First-principles data

## lithium iodide (LiI) (space group #225)
r2SCAN+rVV10 results
CV,m at 50 K: 22.8 J/(mol K)
CV,m at 100 K: 37.2 J/(mol K)
CV,m at 200 K: 45.8 J/(mol K)
CV,m at 298 K: 48.0 J/(mol K)
CV,m at 600 K: 49.4 J/(mol K)
CV,m at 1000 K: 49.8 J/(mol K)
measured: heat capacity = 51.04 J/(mol K) (298 K)

## Ti2Cr3Mn (space group #166)
r²SCAN results
E above hull: 86 meV atom⁻¹
E_coh: 3.80 eV/atom
DOS at EF: 0.43 per eV per atom
γ_band: 6.06 mJ/(mol K²)
crystal density: 6.46 g/cm3

## Cu5Al (space group #189)
r²SCAN results
E above hull: 0.0 meV atom⁻¹
E_coh: 3.98 eV/atom
DOS at EF: 0.27 per eV per atom
γ_band: 3.78 mJ/(mol K²)
crystal density: 8.05 g/cm3

## HfMnSn2 (space group Pbam)
PET-OMat, harmonic, at constant volume, on a structure that the potential relaxed and DFT didn't results
lattice specific heat Cv at 298 K (harmonic phonons, ML potential): 96.0 J/(mol K)

## strontium monogermanide (SrGe) (space group #63)
r²SCAN results
E above hull: 18 meV atom⁻¹
E_coh: 3.54 eV/atom
DOS at EF: 0.37 per eV per atom
γ_band: 1.76 mJ/(mol K²)
crystal density: 4.61 g/cm3

## Ca2RuSi2 (space group #12)
r2SCAN, harmonic results
upper-to-lower edge frequency ratio of the lowest phonon band gap (r2SCAN, 1 if no gap): 1.15
zero-point energy (ZPE) calculated with r2SCAN: 39.2 meV atom⁻¹
r²SCAN-calculated S_vib at 298 K: 140.0 J/(mol K)

## L12 Ni3Cu
r²SCAN results
CV,m at 50 K: 14.8 J/(mol K)
CV,m at 100 K: 52.0 J/(mol K)
CV,m at 200 K: 83.2 J/(mol K)
CV,m at 298 K: 91.6 J/(mol K)
CV,m at 600 K: 97.6 J/(mol K)
CV,m at 1000 K: 99.2 J/(mol K)

## layered perovskite Sr2MoO4 (space group I4/mmm)
PBEsol+DMFT at 600 K, paramagnetic results
ratio of the DMFT effective mass to the band mass: 2.22
linear specific-heat coefficient γ (DMFT, per f.u.): 15.2 mJ/(mol K²)
DMFT local moment μ_loc (instantaneous): 1.896 Bohr magnetons
long-time μ_loc (DMFT): 0.99 Bohr magnetons
DMFT bandgap Eg in the PM phase: 0.0 eV
measured: Sommerfeld coefficient = 11.97 mJ/(mol K²) (below 10 K, by heat-pulse calorimetry, on a polycrystal), band gap = 0 eV (a metal, no gap)